Computed values

Q: What does r²SCANh give for tetragonal Ag$_{8}$CdZn$_{15}$B$_{8}$O$_{32}$ [I$\bar{4}$, No. 82]?
A: The calculated VBM–CBM gap is 1.80 eV.

In experiments on BiAlO3 (perovskite, R3c), the density is 8.201 g/cm³ (from unit-cell volume).
Q: What does DFT-r2SCAN give for orthorhombic BiAlO$_{3}$ [Pcca, No. 54]?
A: The G is 53.0 GPa, the E is 135 GPa, the Poisson's coefficient ν is 0.27, the ρ is 7.07 g/cm3, the bulk modulus under hydrostatic loading is 93.8 GPa and the universal elastic anisotropy (A$_{U}$) is 0.66.

Q: What does DFT-r2SCAN give for Sc5SeS5 [C2/m]?
A: The ρ is 3.57 g/cm3, the formation energy with respect to competing phases is 42 meV/atom, the cohesive energy of the solid is 5.53 eV/atom and the electronic DOS g(E$_{F}$) is 0.37 per eV per atom.

Task: estimate the r²SCAN+rVV10 shifted to the HSE06 gap result for orthorhombic NaLiY$_{2}$Cl$_{8}$ [Cmmm, No. 65].
Answer: direct absorption onset at α = 1 μm⁻¹ 6.16 eV, calculated E$_{onset}$ − E$_{g}$ 0.89 eV, direct absorption onset at α = 10 μm⁻¹ 6.48 eV, linear absorption coefficient (direct transitions, 589 nm) 0.00 per μm and limiting efficiency of a 0.5-micrometre-thick solar cell based on the direct absorption spectrum 0.0 %

Q: What does r²SCAN+U give for BaLaMnO4 [Pnma]?
A: The m$_{e}$* is 16.00 m0.

Q: What does r²SCAN shifted to the HSE06 gap give for monoclinic Cs$_{2}$K$_{3}$OsO$_{6}$ [C2/m, No. 12]?
A: The calculated E$_{onset}$ − E$_{g}$ is 0.04 eV, the direct absorption onset at α = 10 μm⁻¹ is 1.47 eV, the linear absorption coefficient (direct transitions, 589 nm) is 0.00 per μm and the limiting efficiency of a 0.5-micrometre-thick solar cell based on the direct absorption spectrum is 15.7 %.

Q: What does CHGNet 0.3.0 (machine-learned potential) give for hexagonal Ti$_{2}$CSb [P6$_{3}$/mmc, No. 194]?
A: The lowest zone-center optical phonon frequency (negative if imaginary) is 46.96 cm⁻¹.

Task: estimate the r²SCAN with HSE06 band edges result for aluminum-site silicon in rhombohedral CaAl$_{2}$O(BO$_{3}$)$_{2}$ [R$\bar{3}$c, No. 167] (in the growth that favours it most).
Answer: formation energy (E$_{F}$ = E$_{g}$/2) -0.14 eV

Task: estimate the DFT-HSE06 result for monoclinic Sr$_{2}$N$_{2}$F [C2/c, No. 15].
Answer: calculated VBM–CBM gap 0.83 eV

Task: estimate the DFT-r2SCAN result for hexagonal TbPdIn [P$\bar{6}$2m, No. 189].
Answer: elastic constant C$_{11}$ 132 GPa, elastic constant C$_{12}$ 81.4 GPa, elastic constant C$_{13}$ 83.2 GPa, elastic constant C$_{33}$ 106 GPa and elastic constant C$_{44}$ 44.4 GPa

When MgNb2O6 (Pbcn) is measured, the optical gap is 4.2 eV (single crystal, 15 K, optical absorption edge).
Task: estimate the DFT-HSE06 result for monoclinic MgNb$_{2}$O$_{6}$ [C2/m, No. 12].
Answer: calculated VBM–CBM gap 5.50 eV

Task: estimate the r²SCAN+U result for orthorhombic NdCrO$_{3}$ (at 300 K).
Answer: phonon thermal conductivity along the a axis 7.7 W/(m K), κ$_{L}$ along b 8.8 W/(m K) and κ$_{ph}$ ∥ c 9.4 W/(m K)

Q: What does HISS+SOC give for BaAg2GeS4 [I222] (remark: doubtful)?
A: The calculated minimum vertical band gap is 2.627 eV.

Task: estimate the BLYP result for tetragonal ZrPtPdZn [I$\bar{4}$m2, No. 119].
Answer: formation energy per atom -0.79 eV/atom

Task: estimate the OFR2 result for cubic Pd$_{3}$Al [Pm$\bar{3}$m, No. 221].
Answer: atomic volume 14.3 Å³ per atom

Task: estimate the DFT-r2SCAN result for tetragonal PdCu$_{2}$Au [P4/mmm, No. 123].
Answer: CIELAB lightness 83, a* 0.00, b* coordinate in CIELAB colour space 6 and C* value in CIELAB color space 6

Q: What does HSE12 give for rhombohedral CsLi$_{2}$Sb [R$\bar{3}$m, No. 166]?
A: The lowest zone-center optical phonon frequency (negative if imaginary) is 33.83 cm⁻¹.

Task: estimate the r²SCAN+rVV10 with HSE06 band edges result for P2/c InTaO4(010) on Ia-3 Sc2O3(100).
Answer: VBM of InTaO$_{4}$ relative to Sc$_{2}$O$_{3}$ -0.20 eV and CBM of InTaO$_{4}$ relative to Sc$_{2}$O$_{3}$ -0.52 eV

Q: What does DFT-r2SCAN give for Sr4Ca2P3At3 [C2/m]?
A: The ρ is 4.636 g/cm3, the average nearest-neighbour interatomic distance is 3.093 angstrom, the lattice parameter a is 7.769 angstrom, the b-axis lattice constant is 13.46 angstrom, the c-axis lattice parameter is 8.332 angstrom and the β (conventional cell) is 108.4 °.

Q: What does DFT-r2SCAN give for Ca3Cu4Zn4 [I-43m]?
A: The ħω_max is 34 meV.

Task: estimate the HISS result for tetragonal GdVO$_{4}$ [P4/nbm, No. 125] (-1% uniaxial strain along [110]).
Answer: lowest zone-center optical phonon frequency (negative if imaginary) 109.3 cm⁻¹

Q: What does DFT-r2SCAN give for orthorhombic Y$_{3}$RuPt$_{2}$InSn$_{2}$ [Amm2, No. 38]?
A: The elastic constant C$_{11}$ is 123 GPa, the elastic constant C$_{12}$ is 100 GPa, the elastic constant C$_{13}$ is 97.5 GPa, the elastic constant C$_{22}$ is 175 GPa, the elastic constant C$_{23}$ is 79.9 GPa and the elastic constant C$_{33}$ is 180 GPa.

Q: What does DFT-r2SCAN give for trigonal SrPtSbO$_{6}$ [P312, No. 149]?
A: The mean atoms-in-molecules (AIM) charge on Sr is 1.71 e, the mean atoms-in-molecules (AIM) charge on Pt is 1.81 e, the mean atoms-in-molecules (AIM) charge on Sb is 3.00 e and the mean atoms-in-molecules (AIM) charge on O is -1.09 e.

Q: What does DFT-r2SCAN give for triclinic Li$_{6}$Nb$_{2}$O$_{7}$ [P$\bar{1}$, No. 2]?
A: The calculated VBM–CBM gap is 0.43 eV.

Q: What does DFT-r2SCAN give for tetragonal LaZn$_{2}$Al$_{2}$ [I4/mmm, No. 139]?
A: The N_5d(E$_{F}$) of La in states/(eV·La atom) is 0.67, the N_4f(E$_{F}$) of La in states/(eV·La atom) is 0.062, the N_3d(E$_{F}$) of Zn in states/(eV·Zn atom) is 0.011 and the N_3p(E$_{F}$) of Al in states/(eV·Al atom) is 0.22.

Task: estimate the DFT-r2SCAN result for a neutral titanium monovacancy (14-fold site) in hexagonal Ti$_{6}$IrGe$_{2}$ [P$\bar{6}$2m, No. 189] (27-atom cell).
Answer: displacement d$_{max}$ of the most displaced host atom 0.233 angstrom

Q: What does r²SCAN+rVV10 give for glassy Se$_{0.37}$Ge$_{0.3}$Te$_{0.18}$Sb$_{0.15}$ (remark: a learned potential made the glass; its conductivities tend to be high)?
A: The Cahill-Pohl lower limit to the thermal conductivity at 300 K is 0.29 W/(m K), the high-temperature k$_{min}$ from the Cahill model is 0.29 W/(m K), the longitudinal sound velocity v$_{l}$ is 2.42 km/s and the shear wave speed is 1.33 km/s.

Task: estimate the DFT-r2SCAN result for AgIrSbO6 [P-31c].
Answer: principal component of the electric field gradient at the oxygen site -8.44 ×10²¹ V/m², oxygen electric field gradient (EFG) asymmetry parameter 0.54, size of the O NMR quadrupolar coupling C$_{Q}$ 5.23 MHz and highest NQR transition frequency for O 1.49 MHz

Q: What does HSE06 with spin–orbit coupling give for hole transport in rhombohedral GaAl$_{7}$O$_{12}$ [R$\bar{3}$, No. 148]?
A: The thermoelectric power (TEP) at 300 K with doping of 1e+18 per cubic centimetre is 744 uV/K, the thermoelectric power (TEP) at 300 K with doping of 1e+19 per cubic centimetre is 546 uV/K, the thermoelectric power (TEP) at 300 K with doping of 1e+20 per cubic centimetre is 348 uV/K and the thermoelectric power (TEP) at 300 K with doping of 1e+21 per cubic centimetre is 155 uV/K.

Task: estimate the r²SCAN+rVV10 result for rhombohedral Tl$_{2}$PuBrCl$_{4}$ [R$\bar{3}$m, No. 166].
Answer: VB1–VB2 splitting in the spin channel of the VBM 0.00 eV

Task: estimate the DFT-r2SCAN result for hexagonal TiCrC$_{2}$ [P6$_{3}$/mmc, No. 194].
Answer: ρ 5.65 g/cm3, formation energy with respect to competing phases 60 meV/atom, cohesive energy of the solid 6.28 eV/atom and electronic DOS g(E$_{F}$) 0.08 per eV per atom

Task: estimate the r²SCAN+rVV10 result for tetragonal Cu$_{2}$InGaTe$_{4}$ [I$\bar{4}$, No. 82].
Answer: bulk elastic modulus 55 GPa